First-principles data

According to r2SCAN, tetragonal TcLa2O5 (I4/m) has a volume per atom of 14.9 Å3/atom. According to LDA, monoclinic Sn2CdMgO6 (Pm) has a volume per atom of 13.8 Å3/atom. According to PBEsol, orthorhombic AgMg2Br5 (Cmcm) has a volume per atom of 27.0 Å3/atom. At the r2SCAN level, Ba6Gd2Mo3O18 (R-3) shows a volume per atom of 15.0 Å3/atom. In experiments on NaAuTe (P63/mmc), the volume is 25.54 Å³/atom (diffraction). At the PBEsol level, NaAuTe (P63/mmc) shows a volume per atom of 26.2 Å3/atom. At the PET-MAD-S 1.6 (machine-learned potential) level, Au2SnBi (Pmma) shows a volume per atom of 24.4 Å3/atom. According to HSE06, NaCuBrI (P3m1) has a volume per atom of 31.9 Å3/atom. At the r2SCAN level, tetragonal Au2RhSc (I-4m2) shows a volume per atom of 16.7 Å3/atom. At the PBEsol level, tetragonal TaAsSe (P4/nmm) shows a volume per atom of 18.0 Å3/atom. According to r2SCAN, monoclinic Sr2MgO6H6 (P2_1/c) has a volume per atom of 9.5 Å3/atom. At the SCAN level, tetragonal Ga2AgNb (P4/mmm) shows a volume per atom of 15.9 Å3/atom. According to PBEsol, Ta2Nb2Re3 (I4/mmm) has a volume per atom of 16.2 Å3/atom. According to MS-B86bl, YbNi2As2 (I4/mmm) has a volume per atom of 15.9 Å3/atom. At the r2SCAN level, orthorhombic IrNa2H5 (Pnma) shows a volume per atom of 10.2 Å3/atom. At the r2SCAN level, monoclinic MgLaSrSbO6 (Pc) shows a volume per atom of 12.7 Å3/atom. According to r2SCAN, hexagonal Au3Eu7 (P6_3mc) has a volume per atom of 33.0 Å3/atom.